First-principles data

Task: estimate the r²SCAN result for Y$_{3}$Si$_{5}$ (Fdd2, No. 43).
Answer: resistivity at 300 K with current parallel to a 93 μΩ-cm, ρ$_{b}$(300 K) 52 μΩ-cm and resistivity parallel to c at 300 K 110 μΩ-cm

Q: What does PBEsol+SOC give for Hf$_{2}$RhN$_{2}$ (I4/mmm, No. 139)?
A: The resistivity at 300 K with current parallel to a is 11 μΩ-cm and the resistivity parallel to c at 300 K is 68 μΩ-cm.

Measurements on NbGe2 (P6222) find a resistivity of 54 μΩ cm (in the basal plane, 300 K, PPMS resistivity) and a resistivity of 29 μΩ cm (along c, 300 K, PPMS resistivity).
Q: What does r²SCAN give for C40 NbGe$_{2}$?
A: The resistivity at 300 K with current parallel to a is 65 μΩ-cm and the resistivity parallel to c at 300 K is 46 μΩ-cm.

As measured, ZrGeTe (P4/nmm) has a resistivity of 50 μΩ cm (tetragonal ZrSiS-type (PbFCl-type), single crystal, in the basal plane, 300 K, four-point ac resistivity).
Q: What does r²SCAN give for ZrGeTe (P4/nmm, No. 129)?
A: The resistivity at 300 K with current parallel to a is 14 μΩ-cm and the resistivity parallel to c at 300 K is 150 μΩ-cm.